crystal  space group  case  method  remark  result  expt.
strontium cobalt germanide SrCo2Ge2  I4/mmm  element: Ge  PBEsol, harmonic  -  upper bound over lower bound of the lowest phononic bandgap from DFT-PBEsol (taken as 1 without a gap) 1; zero-point vibrational energy calculated with PBEsol 34.7 meV per atom; harmonic lattice entropy at 298 K from PBEsol phonons 154.5 J/(mol K); harmonic lattice specific heat at 298 K computed with the PBEsol functional 115.5 J/(mol K); average Ge vibrational frequency (PBEsol) 187 cm^-1; 1D u_rms (Ge, 298 K, PBEsol) 0.078 Å  -
HgTlSi5As3  P3m1  -  a learned potential, harmonic, on a structure that the potential relaxed and DFT didn't  -  edge ratio ν_high/ν_low of the lowest-lying vibrational band gap predicted by an ML potential (1 for a gapless spectrum) 1.25; EZP (ML potential) 41.4 meV per atom; vibrational entropy at 298 K by a learned potential 341 J/(mol K)  -
Cd3SnAs2Te2  Pmc21  -  a learned potential, harmonic, on a structure that the potential relaxed and DFT didn't  -  edge ratio ν_high/ν_low of the lowest-lying vibrational band gap predicted by an ML potential (1 for a gapless spectrum) 1; EZP (ML potential) 22.8 meV per atom; vibrational entropy at 298 K by a learned potential 348.8 J/(mol K)  -
magnesium nickel oxide MgNi2O4  P2/m  -  PET-OMat, quasi-harmonic to first order, at constant pressure, on a structure that the potential relaxed and DFT didn't  -  constant-pressure heat capacity at room temperature from a machine-learning potential 130.2 J/(mol K)  -
La7Lu  P-6m2  -  PBEsol, quasi-harmonic to first order, at constant pressure, with the electrons' part, if any  -  constant-pressure heat capacity at room temperature calculated with PBEsol 206.4 J/(mol K)  -
beta-mercury sulfide (HgS)  F-43m  -  DFT-PBEsol  -  direction-averaged CLTE at room temperature 2.571 ppm/°C; Grüneisen γ(300 K) 0.304; constant-pressure heat capacity at room temperature 47.00 J/(mol K); standard entropy at 298.15 K 87.68 J/(mol K)  linear thermal expansion coefficient 7.7 10⁻⁶/K (zincblende, 300 K), heat capacity 48.8 J/(mol K) (sphalerite, 300 K), standard entropy 19.9 cal/(mol K) (metacinnabar)
galena (PbS)  Fm-3m  -  DFT-PBEsol  -  Grüneisen γ(300 K) 2.361; constant-pressure heat capacity at room temperature 50.48 J/(mol K); standard entropy at 298.15 K 89.96 J/(mol K)  Grüneisen parameter 1.94 (galena), heat capacity 11.83 cal/(mol K) (298 K), standard entropy 91.2 J/(mol K) (298.15 K, evaluated compilation)
perovskite KMgF3  Pm-3m  -  DFT-PBEsol  -  direction-averaged CLTE at room temperature 18.36 ppm/°C; Grüneisen γ(300 K) 1.450; constant-pressure heat capacity at room temperature 110.35 J/(mol K); standard entropy at 298.15 K 122.40 J/(mol K)  Grüneisen parameter 1.6
rock salt magnesium oxide (MgO)  -  -  PET-OMAD-S (machine-learned potential)  -  direction-averaged CLTE at room temperature 10.94 ppm/°C; Grüneisen γ(300 K) 1.603; constant-pressure heat capacity at room temperature 37.92 J/(mol K); standard entropy at 298.15 K 27.68 J/(mol K)  linear thermal expansion coefficient 11 10⁻⁶/K (polycrystal, 293 K), Grüneisen parameter 1.541 (rock salt, 300 K), heat capacity 37.8 J/(mol K) (periclase, 300 K), standard entropy 27 J/(mol K) (298.15 K, evaluated compilation)
rubidium palladium arsenide Rb2PdAs2  Cmcm  temperature: 600  self-consistent phonons (a learned potential corrected by r²SCAN+rVV10, on DFT's structure as the potential relaxed it when warm)  -  lowest static phonon frequency in the supercell at 600 K (SCPH, r2SCAN-corrected potential) 19 cm^-1; SCPH static frequency of the lowest cell-doubling phonon at 600 K with an r2SCAN-corrected MLIP 25 cm^-1; static frequency of the lowest Γ-point optical phonon at 600 K from SCPH with an r2SCAN-corrected potential 43 cm^-1; σ^A (600 K, SCPH, r²SCAN+rVV10-corrected ML potential) 0.36; F_vib(600 K, SCPH, r2SCAN-corrected MLIP) -232.2 meV per atom; SCPH phonon entropy Sph(600 K) from an ML potential with an r²SCAN correction 313.5 J/(mol K)  -
intermetallic VRh2Al2  P4mm  -  PBEsol, quasi-harmonic to first order, at constant pressure, with the electrons' part, if any  -  constant-pressure heat capacity at room temperature calculated with PBEsol 115.0 J/(mol K)  -
bcc sodium (Na)  -  -  DFT-PBEsol  doubtful  direction-averaged CLTE at room temperature 54.84 ppm/°C; Grüneisen γ(300 K) 1.139; constant-pressure heat capacity at room temperature 26.25 J/(mol K); standard entropy at 298.15 K 48.72 J/(mol K)  linear thermal expansion coefficient 71 10⁻⁶/K (253 to 373 K), Grüneisen parameter 1.25 (293 K, from expansion), heat capacity 28.19 J/(mol K) (at STP), standard entropy 51.2 J/(mol K) (298 K)
ZrCl4 (zirconium tetrachloride)  C2/m  -  r²SCAN+D4, harmonic, at constant volume  -  harmonic phonon specific heat Cph at 298 K using the r2SCAN functional 115.0 J/(mol K)  ZrCl4 (P2/c): heat capacity 119.8 J/(mol K) (single crystal, 298 K)
nickel zirconium silicide Ni2ZrSi2  I4/mmm  -  DFT-PBEsol  -  frequency of the lowest Γ-point optical mode (negative values denote imaginary frequencies) 171.6 cm^-1; direction-averaged CLTE at room temperature 8.516 ppm/°C; Grüneisen γ(300 K) 1.729; constant-pressure heat capacity at room temperature 111.60 J/(mol K); standard entropy at 298.15 K 124.25 J/(mol K)  -
PbMgTeO6  P312  element: Te  PBEsol, harmonic  -  upper bound over lower bound of the lowest phononic bandgap from DFT-PBEsol (taken as 1 without a gap) 1; zero-point vibrational energy calculated with PBEsol 67.9 meV per atom; harmonic lattice entropy at 298 K from PBEsol phonons 166.5 J/(mol K); harmonic lattice specific heat at 298 K computed with the PBEsol functional 170.1 J/(mol K); average Te vibrational frequency (PBEsol) 240 cm^-1  -
NaCl-type barium sulfide (BaS)  -  -  DFT-PBEsol  -  orientationally averaged electronic relative permittivity εr,∞ 4.997; direction-averaged CLTE at room temperature 12.92 ppm/°C; Grüneisen γ(300 K) 1.439; constant-pressure heat capacity at room temperature 48.88 J/(mol K); standard entropy at 298.15 K 79.00 J/(mol K); directionally averaged long-wavelength refractive index 2.235  electronic permittivity 4.5 (rock-salt), linear thermal expansion coefficient 12 10⁻⁶/K (cubic, 298 to 1273 K), heat capacity 49.37 J/(mol K) (298 K), standard entropy 78 J/(mol K) (298 K), refractive index 2.155 (at 589 nm)
CaCrO4 (calcium chromate)  I4_1/amd  -  DFT-PBEsol  -  standard entropy at 298.15 K 121.50 J/(mol K)  standard entropy 134 J/(mol K) (298.15 K)
akimotoite (magnesium metasilicate) (MgSiO3)  R-3  under an applied pressure of 6 GPa  PET-OMAD-S (machine-learned potential)  -  standard entropy at 298.15 K 52.40 J/(mol K)  MgSiO3 (akimotoite, R-3) at ambient pressure: standard entropy 54.013 J/(mol K) (298 K)
DyCuOSe  P4/nmm  -  PBEsol, harmonic  -  maximum lattice vibrational frequency at the PBEsol level 596 cm^-1; PBEsol frequency of the most unstable phonon mode (negative, or 0 if no mode is unstable) 0 cm^-1; lowest ω_opt(Γ) (PBEsol, negative if imaginary) 57 cm^-1; harmonic lattice specific heat at 298 K computed with the PBEsol functional 89.6 J/(mol K); average Cu vibrational frequency (PBEsol) 102 cm^-1; 1D u_rms (Cu, 298 K, PBEsol) 0.135 Å  -
Na3VO4 (sodium orthovanadate)  P-42_1c  -  a learned potential, harmonic, on a structure that the potential relaxed and DFT didn't  -  edge ratio ν_high/ν_low of the lowest-lying vibrational band gap predicted by an ML potential (1 for a gapless spectrum) 1.1; EZP (ML potential) 60.4 meV per atom; vibrational entropy at 298 K by a learned potential 190.4 J/(mol K)  Na3VO4 (phase not stated): standard entropy 190 J/(mol K) (298 K)
LiBi  P4/mmm  -  PBEsol with the coupling to phonons, with spin-orbit coupling  -  γ (with SOC) 2.48 mJ/(mol K²)  Sommerfeld coefficient 2.9 mJ/(mol K²) (at a low temperature, from the heat capacity, on a single crystal)
D022 tantalum trialuminide (TaAl3)  -  -  PET-OMAD-S (machine-learned potential)  -  frequency of the lowest Γ-point optical mode (negative values denote imaginary frequencies) 168.0 cm^-1; direction-averaged CLTE at room temperature 14.98 ppm/°C; linear thermal expansivity normal to the c-axis at room temperature 14.54 ppm/°C; linear thermal expansion coefficient parallel to the c axis at room temperature 15.86 ppm/°C; Grüneisen γ(300 K) 2.330; constant-pressure heat capacity at room temperature 91.44 J/(mol K)  linear thermal expansion coefficient 11.7 10⁻⁶/K
rock-salt KCl  Fm-3m  -  DFT-PBEsol  -  direction-averaged CLTE at room temperature 38.02 ppm/°C; Grüneisen γ(300 K) 1.606; constant-pressure heat capacity at room temperature 51.22 J/(mol K); standard entropy at 298.15 K 82.98 J/(mol K)  linear thermal expansion coefficient 36.6 10⁻⁶/K (300 K), Grüneisen parameter 1.49 (NaCl structure, 298 K, thermal expansion data), heat capacity 51.3 J/(mol K) (298 K), standard entropy 82.59 J/(mol K) (298.15 K)
Y2ScB4N  P6_3/mmc  -  r²SCAN, harmonic, at constant volume  -  harmonic phonon specific heat Cph at 298 K using the r2SCAN functional 144.0 J/(mol K)  -